Measured properties

## UGe3 (Cu3Au type (L1_2), Pm-3m, Z = 1, X-ray diffraction)
Lab-measured results
cell volume: 74.41 Å³

## FeAl2O4 (spinel, Fd-3m, 56 atoms per cell, 298 K)
Lab-measured results
cell volume: 531.4 Å³

## BaO2 (C11, tetragonal, I4/mmm, Z = 2)
Lab-measured results
cell volume: 99.76 Å³

## SrC6O12N8H10 (C2/c, 148 atoms per cell, 296 K, diffraction)
Lab-measured results
cell volume: 1528 Å³

## ZrSiO4 (scheelite type, I41/a, 24 atoms per cell)
Lab-measured results
cell volume: 234.5 Å³

## H5CBrN (C2/m, Z = 4, 100 K, diffraction)
Lab-measured results
cell volume: 340.3 Å³

## RbCdN3O6 (R3, hexagonal axes, 33 atoms per cell, diffraction)
Lab-measured results
cell volume: 465.5 Å³

## HoMn2 (MgZn2 type (C14), P63/mmc, Z = 4)
Lab-measured results
cell volume: 212.3 Å³

## CaRu2P2 (ThCr2Si2 type, I4/mmm, Z = 2)
Lab-measured results
cell volume: 160 Å³

## KO3 (I4/mcm, Z = 8, 253 K, diffraction)
Lab-measured results
cell volume: 532.5 Å³

## CaZn2 (Imma, Z = 4)
Lab-measured results
cell volume: 258.3 Å³

## TiP (TiP type, hexagonal, P63/mmc, 8 atoms per cell)
Lab-measured results
cell volume: 124.1 Å³

## NbSe2 (2Ha-NbS2 type, P63/mmc, 6 atoms per cell)
Lab-measured results
cell volume: 128.9 Å³

## Ag3SI (R3, hexagonal axes, 15 atoms per cell, diffraction)
Lab-measured results
cell volume: 345.9 Å³

## Ca5(PO4)3Cl (chlorapatite, P63/m, 42 atoms per cell, 298 K, X-ray diffraction)
Lab-measured results
cell volume: 544.2 Å³

## TmAs (NaCl type, Fm-3m, 8 atoms per cell)
Lab-measured results
cell volume: 186.3 Å³

## C6H4Cl5Mo2Se4 (R-3, hexagonal axes, Z = 9, 25 K, diffraction)
Lab-measured results
cell volume: 3494 Å³

## Cu3Pd (L1_2 (AuCu3 type), Pm-3m, Z = 1, composition approximate)
Lab-measured results
cell volume: 50.65 Å³

## Os (hexagonal, P63/mmc, 2 atoms per cell, 291 K)
Lab-measured results
cell volume: 28 Å³

## YPt2 (MgCu2 type (C15), Fd-3m, 24 atoms per cell)
Lab-measured results
cell volume: 437.9 Å³

## CuInSe2 (I-42d, 16 atoms per cell, experimental value quoted from Hahn et al.)
Lab-measured results
cell volume: 384.5 Å³

## Pr8CoGa3 (P63mc, 24 atoms per cell, polycrystal, 295 K, powder XRD)
Lab-measured results
cell volume: 654.3 Å³

## C5H12O2NCl (P21, Z = 2, diffraction)
Lab-measured results
cell volume: 399 Å³

## LuOs2 (hexagonal Laves C14, MgZn2-type, P63/mmc, 12 atoms per cell, 300 K, powder XRD)
Lab-measured results
cell volume: 207.3 Å³

## Lu2SnC (P63/mmc, Z = 2)
Lab-measured results
cell volume: 162.1 Å³

## ZnS (4H, P63mc, Z = 4)
Lab-measured results
cell volume: 157.7 Å³

## K2PtCl4 (P4/mmm, Z = 1, diffraction)
Lab-measured results
cell volume: 201.8 Å³

## P3N5 (Imm2, Z = 2, diffraction)
Lab-measured results
cell volume: 148 Å³

## C7H4 (R3c, hexagonal axes, 198 atoms per cell, 296 K, diffraction)
Lab-measured results
cell volume: 1853 Å³

## LuF3 (orthorhombic beta-YF3 type, Pnma, 16 atoms per cell, 293 K, Pnma setting, X-ray diffraction)
Lab-measured results
cell volume: 185.8 Å³

## ThPd2B2C (I4/mmm, 12 atoms per cell, polycrystal, powder X-ray diffraction)
Lab-measured results
cell volume: 157.3 Å³

## K2LiAlF6 (Fm-3m, Z = 4, single crystal, single-crystal X-ray diffraction)
Lab-measured results
cell volume: 482.3 Å³